Calculated properties

AgMg2GaTe4 in I-42m, holes / r²SCAN + SOC / peak τ-scaled power factor σS²/τ at 300 K 7.0 ×10¹⁰ W/(m K² s) / peak τ-scaled power factor σS²/τ at 600 K 19 ×10¹⁰ W/(m K² s) / peak τ-scaled power factor σS²/τ at 900 K 29 ×10¹⁰ W/(m K² s)
HgZnSeTe in Pmn2_1, No. 31, uniaxial strain ∥ [100]: -0.5% / DFT-HSE06 / calculated Eg 0.48 eV
PuRu2Si2 in I4/mmm / DFT-r2SCAN / net spin moment 0.00 μ_B/atom
Ti3Mn2Cu in P4/mmm, No. 123 / DFT-r2SCAN / λ_dip (reflectance) 470 nm / R_min at the reflectivity dip 41 %
Sc6Ni16Si7 in Fm-3m / DFT-r2SCAN / imaginary part of the interband dielectric function averaged over 800–2500 nm 37.5 / average 700–1350 nm optical absorption per particle volume for a small spherical nanoparticle in water 6.1 μm² per μm³ / average 400–700 nm optical absorption per particle volume for a small spherical nanoparticle in water 18.3 μm² per μm³
TaFeRh2 in P4/mmm / DFT-r2SCAN / magnetisation μ0M 0.56 T / DOS spin polarization at EF -68 %
B2NP in P-4m2, -1% biaxial strain in the (001) plane / DFT-r2SCAN / wavenumber of the lowest-lying optical phonon at the Brillouin zone centre (negative if imaginary) 430.1 cm^-1 / average κL at 300 K 123.1 W/mK / 300 K lattice thermal conductivity (LTC) transverse to the c axis 124.6 W/mK / c-axis κ_lat at 300 K 120.0 W/mK / isotropic average of the lattice thermal conductivity tensor at 300 K in the absence of isotopic disorder 131.5 W/mK
ZrPtSi in Pnma, No. 62, uniaxial strain ∥ [100]: +2.4% / DFT-r2SCAN / distance from platinum to the furthest atom in its first coordination sphere 2.632 angstrom / average transverse strain -0.664 %
Al3Ge in Fm-3m, No. 225 / DFT-r2SCAN / calculated Eg 0.00 eV
La2Cu2O5 in Pmmn, No. 59 / r²SCAN+U / mean atomic volume 16.2 A^3/atom [experiment: La2Cu2O5 (Pbam): volume 12.44 Å³/atom (10 K, diffraction)]
wurtzite ZnO / B3LYP / Debye temp. 436 K [experiment: Debye temperature 415.8 K (wurtzite, single crystal, 293 K, from elastic constants, ultrasonic pulse)]
CoRuZnGa in I-4m2, No. 119 / DFT-r2SCAN / ħω_p (intraband, unscreened) 4.50 eV / smallest principal Drude plasma energy ħω_p 4.25 eV / lowest plasmon frequency 18.63 eV / quasi-static Q_LSPR (−ε1/ε2) at 633 nm 0.30 / solar-weighted absorptance of an optically thick sample 41 % / T_vis of a 10 nm film 28 %
Co5PtS8 in F-43m, No. 216 / DFT-r2SCAN / σ_abs/V for a small spherical nanoparticle in water at λ = 400–700 nm 16 μm²/μm³ / σ_abs/V for a small spherical nanoparticle in water at λ = 700–1350 nm 6.7 μm²/μm³
calcite CaCO3 in R-3c / MS2 / G_iso 33.4 GPa / polycrystalline Young's modulus E 87.9 GPa / Poisson's ratio of a randomly oriented polycrystal 0.317 / second-order elastic constant C11 156 GPa / second-order elastic constant C12 61.1 GPa / second-order elastic constant C13 58.1 GPa [experiment: shear modulus 30.6 GPa (calcite, isotropic polycrystal average), Young's modulus 88.3 GPa (polycrystal, pressed powder compact, 8 um particles, extrapolated to zero porosity, beam bending), Poisson's ratio 0.32 (calcite), C11 137 GPa (calcite, single crystal, 298 K), C12 53.9 GPa (calcite), C13 53.5 GPa (Brillouin spectroscopy)]
TaNbSi in Fmmm, No. 69 / DFT-r2SCAN / resistivity–mean free path product along the worst axis 21.0 ×10⁻¹⁶ Ω m²
CuInIBr3 in P1, No. 1 / DFT-HSE06 / calculated Eg 2.55 eV
CdZn3S4 in P-4m2 / DFT-HSE06 / calculated smallest direct gap 2.898 eV [experiment: Cd0.25Zn0.75S (alloy, P63mc): band gap 3.2 eV (film, optical absorption)]
Ca3La4O9 in R3 / DFT-r2SCAN (remark: signs depend on the cell's orientation) / second-order nonlinear coefficient d11 -3.58 pm/V / second-order nonlinear coefficient d33 0.66 pm/V / second-order nonlinear coefficient d22 -0.27 pm/V / second-order nonlinear coefficient d31 -0.26 pm/V
MnScInBr6 in P312 / r²SCAN+U+rVV10 / net spin moment 0.00 μ_B/atom
(001)-oriented LaZr2Sn surface in Cmcm, No. 63, 8.8 Å thin film / DFT (LDA) / electron work function 3.53 eV
TaFeRu2 in Fm-3m, No. 225 / r²SCAN + SOC / orbital magnetic moment of iron with spins along the a axis 0.074 μ_B / orbital magnetic moment of ruthenium with spins along the a axis 0.025 μ_B
(01-12)-oriented ordered Mg0.5Hg0.5O surface in R-3m, No. 166 / DFT-r2SCAN / E_vac − E_VBM 6.07 eV
Cd2Zn4S5Se in R3m, No. 160 / PET-OMAD-S (machine-learned potential) / wavenumber of the lowest-lying optical phonon at the Brillouin zone centre (negative if imaginary) 29.38 cm^-1
Y2CoRhGa in Imm2, No. 44 / r²SCAN + SOC / μ₀M_spin 0.12 T
Sc2Pt2In in P4/mbm, No. 127 / DFT-r2SCAN / perceptual lightness L* 79 / CIELAB a* (+ red, − green) 4 / CIELAB b* 8 / colour coordinate C* (CIELAB) 9
ZrAs2 in Pnma, No. 62 / DFT-r2SCAN / resistivity–mean free path product along the worst axis 156 ×10⁻¹⁶ Ω m²
Ba5Mg4In in P4/mmm, No. 123 / DFT-r2SCAN / reflectance at a wavelength of 450 nm 51 % / reflectance at a wavelength of 550 nm 57 % / reflectance at a wavelength of 633 nm 52 % / reflectance at a wavelength of 650 nm 51 %
InGaAl2O6 in R-3, No. 148, uniaxial strain ∥ [0001]: -0.5% / DFT-r2SCAN / wavenumber of the lowest-lying optical phonon at the Brillouin zone centre (negative if imaginary) 125.1 cm^-1 / average κL at 300 K 9.372 W/mK / 300 K lattice thermal conductivity (LTC) transverse to the c axis 10.29 W/mK / c-axis κ_lat at 300 K 7.536 W/mK / isotropic average of the lattice thermal conductivity tensor at 300 K in the absence of isotopic disorder 9.389 W/mK
bixbyite In2O3 in Ia-3, No. 206, indium-site tin adjacent to the oxygen self-interstitial (Sn(In)–O(i)) / DFT-HSE06 / net spin moment at charge +1 0 μ_B
Rh5Ge2Si in Pbam, No. 55 / DFT-r2SCAN / perceptual lightness L* 80 / CIELAB a* (+ red, − green) 0.00 / CIELAB b* 4 / colour coordinate C* (CIELAB) 4
Li2ReH9 in Cm, No. 8 / DFT-r2SCAN / electron effective mass along b 1.8 m_e / me* (4° from [101]) 2.4 m_e / me* (26° from [10−1]) 2.8 m_e
GdPt3 in Pm-3m, No. 221 / DFT-r2SCAN / perceptual lightness L* 80 / CIELAB a* (+ red, − green) -5 / CIELAB b* -7 / colour coordinate C* (CIELAB) 9